rock-salt MgS [Fm-3m], at 5 GPa | PET-OMAD-S (machine-learned potential) | mean linear thermal expansion coefficient at 300 K: 7.872 10⁻⁶/K | mean Grüneisen parameter at 300 K: 1.078 | heat capacity at constant pressure at 300 K: 44.50 J/(mol K) | entropy at 298.15 K: 47.00 J/(mol K) [expt.: MgS (Fm-3m) at ambient pressure: heat capacity = 45.6 J/(mol K) (298 K); MgS (cubic, Fm-3m) at ambient pressure: linear thermal expansion coefficient = 14.6 10⁻⁶/K, standard entropy = 50.3 J/(mol K) (298 K)]
Ra2YTaO6 [Fm-3m] | PBEsol, quasi-harmonic to first order, at constant pressure, with the electrons' part, if any | heat capacity at constant pressure at 300 K by PBEsol: 212 J/(mol K)
tr3-calcium disilicide (CaSi2) | PET-OMAD-S (machine-learned potential) | lowest optical phonon at the zone centre (negative if imaginary): 168.9 cm⁻¹ | mean linear thermal expansion coefficient at 300 K: 9.152 10⁻⁶/K | thermal expansion coefficient across the c axis at 300 K: 5.944 10⁻⁶/K | thermal expansion coefficient along the c axis at 300 K: 15.57 10⁻⁶/K | mean Grüneisen parameter at 300 K: 1.018 | heat capacity at constant pressure at 300 K: 66.75 J/(mol K)
ErInTe2 [R-3m] | PBEsol, quasi-harmonic to first order, at constant pressure | heat capacity at constant pressure at 300 K by PBEsol: 101.2 J/(mol K)
B1 indium mononitride (InN) | DFT-PBEsol | mean linear thermal expansion coefficient at 300 K: 11.25 10⁻⁶/K | mean Grüneisen parameter at 300 K: 2.149 | heat capacity at constant pressure at 300 K: 43.46 J/(mol K) | entropy at 298.15 K: 48.22 J/(mol K) [expt.: InN (P63mc): heat capacity = 9.96 cal/(mol K) (298.15 K), standard entropy = 10.4 cal/(mol K) (298.15 K); InN (wurtzite, P63mc): linear thermal expansion coefficient = 3.8 10⁻⁶/K (298 K)]
Mg2SeS [R-3m] | a learned potential, quasi-harmonic to first order, at constant pressure, on a structure that the potential relaxed and DFT didn't | heat capacity at constant pressure at 300 K by a learned potential: 94.4 J/(mol K)
CsLa2CuTeS3 [Cmcm], element: Cu | PBEsol, harmonic, at constant volume | harmonic heat capacity at 298 K by PBEsol: 189.6 J/(mol K)
DyPtGa [Pnma] | r²SCAN, quasi-harmonic to first order, at constant pressure, with the electrons' part, if any | heat capacity at constant pressure at 300 K by r2SCAN: 75.3 J/(mol K)
ordered CaTe0.5S0.5 [P4/mmm] | PET-OMAD-S (machine-learned potential) | mean linear thermal expansion coefficient at 300 K: 22.97 10⁻⁶/K | mean Grüneisen parameter at 300 K: 2.217 | heat capacity at constant pressure at 300 K: 49.72 J/(mol K) | entropy at 298.15 K: 73.50 J/(mol K)
SrMg2N2 [P-3m1] | r²SCAN, harmonic | ratio of the lowest phonon gap's upper edge to its lower (1 if there is no gap) by r2SCAN: 1 | zero-point energy by r2SCAN: 59.8 meV per atom | vibrational entropy at 298 K by r2SCAN: 99.0 J/(mol K)
rock-salt CsH [Fm-3m] | DFT-PBE (remark: doubtful) | mean linear thermal expansion coefficient at 300 K: 44.40 10⁻⁶/K | mean Grüneisen parameter at 300 K: 1.172 | heat capacity at constant pressure at 300 K: 43.18 J/(mol K) | entropy at 298.15 K: 74.44 J/(mol K) [expt.: heat capacity = 40.6 J/(mol K) (298 K)]
ordered Na0.5Li0.5NO3 [P2_1/c], element: Li | a learned potential, harmonic, on a structure that the potential relaxed and DFT didn't | ratio of the lowest phonon gap's upper edge to its lower (1 if there is no gap) by a learned potential: 1.04 | zero-point energy by a learned potential: 99.4 meV per atom | vibrational entropy at 298 K by a learned potential: 95.0 J/(mol K) | mean frequency of Li's vibrations by a learned potential: 280 cm⁻¹ | root-mean-square displacement of Li along one axis at 298 K by a learned potential: 0.153 Å
zircon-type tantalum orthoborate (TaBO4) | PBEsol, harmonic | ratio of the lowest phonon gap's upper edge to its lower (1 if there is no gap) by PBEsol: 1.04 | zero-point energy by PBEsol: 99.6 meV per atom | vibrational entropy at 298 K by PBEsol: 72.6 J/(mol K) | harmonic heat capacity at 298 K by PBEsol: 90.0 J/(mol K)
Ga3Al2SiSb4 [C2] | PBEsol, quasi-harmonic to first order, at constant pressure, with the electrons' part, if any | heat capacity at constant pressure at 300 K by PBEsol: 235 J/(mol K)
TaSiSb [P4/nmm] | PET-OMAD, quasi-harmonic to first order, at constant pressure (on a structure that the potential relaxed and DFT didn't) | heat capacity at constant pressure at 300 K by a learned potential: 69.3 J/(mol K)
rock-salt potassium iodide (KI) | PET-OMAD-S (machine-learned potential) | mean linear thermal expansion coefficient at 300 K: 40.08 10⁻⁶/K | mean Grüneisen parameter at 300 K: 1.494 | heat capacity at constant pressure at 300 K: 52.00 J/(mol K) | entropy at 298.15 K: 109.90 J/(mol K) [expt.: linear thermal expansion coefficient = 43 10⁻⁶/K (rock-salt), Grüneisen parameter = 1.63 (298.15 K, thermodynamic), heat capacity = 52.93 J/(mol K) (298 K), standard entropy = 106.32 J/(mol K) (298.15 K)]
ordered Sn0.25Si0.75 [R3m] | DFT-PBEsol | entropy at 298.15 K: 25.31 J/(mol K)
Ca4NiO6 [R-3c], element: Ca | r²SCAN, harmonic, at constant volume | harmonic heat capacity at 298 K by r2SCAN: 218 J/(mol K)
Ca2GaSeBr5 [P3m1] | PET-MAD, harmonic (on a structure that the potential relaxed and DFT didn't) | ratio of the lowest phonon gap's upper edge to its lower (1 if there is no gap) by a learned potential: 1.14 | zero-point energy by a learned potential: 24.3 meV per atom | vibrational entropy at 298 K by a learned potential: 374.4 J/(mol K) | harmonic heat capacity at 298 K by a learned potential: 215.1 J/(mol K)
MgAl2S4 (magnesium thioaluminate) [I-4] | r²SCAN, quasi-harmonic to first order, at constant pressure | heat capacity at constant pressure at 300 K by r2SCAN: 148.4 J/(mol K)
ZrAsP [P4/nmm] | a learned potential, harmonic, at constant volume, on a structure that the potential relaxed and DFT didn't | harmonic heat capacity at 298 K by a learned potential: 68.4 J/(mol K)
CaAgSn [Pnma] | PBEsol, quasi-harmonic to first order, at constant pressure, with the electrons' part, if any | heat capacity at constant pressure at 300 K by PBEsol: 75.3 J/(mol K)
Co3OF4 [Imm2] | PET-OMat, harmonic, on a structure that the potential relaxed and DFT didn't | ratio of the lowest phonon gap's upper edge to its lower (1 if there is no gap) by a learned potential: 1.02 | zero-point energy by a learned potential: 49.4 meV per atom | vibrational entropy at 298 K by a learned potential: 193.6 J/(mol K)
scheelite SrWO4 [I41/a] | DFT-PBEsol | mean linear thermal expansion coefficient at 300 K: 11.81 10⁻⁶/K | mean Grüneisen parameter at 300 K: 1.143 | heat capacity at constant pressure at 300 K: 116.64 J/(mol K) | entropy at 298.15 K: 141.84 J/(mol K) [expt.: linear thermal expansion coefficient = 13.21 10⁻⁶/K (scheelite, along c, 303 K, X-ray powder diffraction), heat capacity = 125.5 J/(mol K) (298 K), standard entropy = 138 J/(mol K) (tetragonal)]